DFT results

r2SCAN predicts that tetragonal MgNiPt2 [P4/mmm] has a magnetic moment of 0.00 μB per atom.
r2SCAN+rVV10 predicts that a hexagonal MoC (10-10)/orthorhombic Cs2P3 (100) junction (remark: this method failed a lab check: work of separation) has a work of separation of 1.20 J/m².
r2SCAN gives orthorhombic SrZn2Al [Pnma] a field gradient Vzz (Sr) of 5.25 ×10²¹ V/m², a field gradient's asymmetry (Sr) of 0.64, a quadrupole coupling size (Sr) of 38.7 MHz, a highest NQR line (Sr) of 6.24 MHz, a field gradient Vzz (Al) of 1.25 ×10²¹ V/m² and a field gradient's asymmetry (Al) of 0.99.
r2SCAN predicts that the (10-1) surface of monoclinic ScHf3S6 [C2/m] (terminated by ScHf3S6 over ScHf3S6) has a surface energy of 0.59 J/m².
HSE06 + spin-orbit coupling predicts that holes in cubic NaBaIrH6 [F-43m] (remark: The holes are so heavy that they may hop rather than move in bands, which the calculation assumes) has a Seebeck coefficient at 300 K (doping 1e+18 per cm³) of 810 μV/K, a Seebeck coefficient at 300 K (doping 1e+19 per cm³) of 612 μV/K, a Seebeck coefficient at 300 K (doping 1e+20 per cm³) of 414 μV/K and a Seebeck coefficient at 300 K (doping 1e+21 per cm³) of 215 μV/K.
r2SCAN+rVV10 with HSE06 band edges predicts that tetragonal LaOBr (001)/hexagonal CdSe (10-10) has a valence offset (film less substrate) of -1.43 eV and a conduction offset (film less substrate) of 2.14 eV.
r2SCAN predicts that Bi3MgO6 [R-3] has a magnetic moment of 0.10 μB per atom.
r2SCAN predicts that orthorhombic Th2S5 [Pbcn] has a static dielectric constant of 27.0.
r2SCAN predicts that MgWO4 [Pbcn] has a hole mass (along b) of 1.9 m_e, a hole mass (along c) of 2.2 m_e and a hole mass (along a) of 8.8 m_e.
r2SCAN+rVV10 gives Y4Te3S4 [C2/m] an electron density of states mass of 1.1 m_e, an effective density of conduction states at 300 K of 2.9e+19 per cm³, a distance to the next conduction band of 0.77 eV, a hole mass of 0.76 m_e, a hole density of states mass of 2.0 m_e and an effective density of valence states at 300 K of 6.9e+19 per cm³.
r2SCAN predicts that the (120) surface of OsTe2 [Pnnm] (remark: may be polar) has a surface energy of 1.24 J/m².
PBEsol gives monoclinic PdAu5 [C2/m] a volume of 16.5 Å³ per atom.
r2SCAN predicts that monoclinic Am3TaO6 [P2_1/c] has an energy above hull of 0.0 meV/atom, a cohesive energy of 6.33 eV/atom, a density of 11.46 g/cm³ and a formation energy with spin-orbit coupling of -3.143 eV/atom.
r2SCAN gives orthorhombic Nb2PdPt [Cmmm] a bulk modulus of 227 GPa.
r2SCAN predicts that the (10-11) surface of hexagonal Pt3In2 [P6_3/mmc] (terminated by PtIn over Pt3In2) has a tensile surface stress averaged over directions of 0.9 N/m.
r2SCAN predicts that monoclinic Gd5O4(SeO3)2Cl3 [C2/m] has a distance to the next valence band of its spin of 0.13 eV.
r2SCAN+rVV10 gives P-62m SrAs(10-10) on P21/c As2Se3(010) a work of separation of 0.923 J/m², a shortest distance across of 2.40 Å and an interface dipole of -1.73 eV.
r2SCAN predicts that orthorhombic Mg6PtAu5 [Immm] has a computed band gap of 0.00 eV.
PET-MAD-S 1.6 (machine-learned potential) predicts that Sr6SeTe3S2 [C2] has a shear modulus (Hill average) of 26.28 GPa, a Young's modulus (Hill average) of 64.94 GPa, a Poisson's ratio (Hill average) of 0.236, a longitudinal speed of sound in a polycrystal of 4.145 km/s, a transverse speed of sound in a polycrystal of 2.438 km/s and an elastic Debye temperature of 251.0 K.
r2SCAN predicts that hexagonal Ti3BBi [P6_3/mmc] has a resistivity times mean free path along worst axis of 33.9 ×10⁻¹⁶ Ω m².
PBEsol predicts that the (010) surface of Mn5Fe [Cmmm] (10.6 Å film) (remark: doubtful: the cells may be in different spin or electronic states, so their differences needn't come from the stated change) has a magnetic moment of 0.47 μB per atom.
r2SCAN gives Ti3NbAl2 [P-3m1] a mean interband ε2 from 800 to 2500 nm of 34.
r2SCAN predicts that tetragonal YAu2 [I4/mmm] has a formation energy of -0.92 eV per atom. Experiment gives it a formation enthalpy of -253.8 kJ/mol (high-temperature direct synthesis calorimetry).
r2SCAN with HSE06 band edges gives La on Ba's site in scheelite-type BaMoO4 [I41/a] (remark: further charges may be stable) an emission width at 300 K (hole capture at charge 0) of 0.71 eV.
r2SCAN gives Ca2Pt2Si [C2/c] (remark: metallic, and in good metals electrons carry most of the heat) a bulk over shear modulus of 2.15, a longitudinal sound speed of 4.23 km/s, a transverse sound speed of 2.27 km/s, a mean sound speed of 2.53 km/s, a Debye temperature of 275 K and a minimum lattice thermal conductivity of 0.65 W/(m K).
DD-RSH-CAM with spin-orbit coupling gives tetragonal K2Ba2OTe2 [I4/mmm] a computed excess of the least direct gap over the band gap by DD-RSH-CAM of 0.14 eV.
r2SCAN predicts that tetragonal TaZn2Ga [P4/mmm] has a states at the Fermi level per eV per atom of its element (Ta 5d) of 0.48, a states at the Fermi level per eV per atom of its element (Zn 3d) of 0.010, a states at the Fermi level per eV per atom of its element (Ga 4s) of 0.003 and a states at the Fermi level per eV per atom of its element (Ga 4p) of 0.12.
HSE06 predicts that rhombohedral K3Rh3NpS8 [R-3m] has a computed least direct gap of 2.03 eV.
r2SCAN gives monoclinic Ag4Te2Se [C2/m] a formation energy of -0.06 eV per atom.
r2SCAN predicts that rhombohedral ZnInGaO4 (indium gallium zinc oxide) [R3m] has a rms displacement at 298 K (O, c) of 0.075 Å and a rms displacement at 298 K (O, perpendicular to c) of 0.075 Å.
r2SCAN gives monoclinic Al5Sb2As3 [Cm] a volume of 25.3 Å³ per atom.
PET-OMat-S (machine-learned potential) gives monoclinic In2GaAsSb2 [Cm] a bulk modulus of 50 GPa.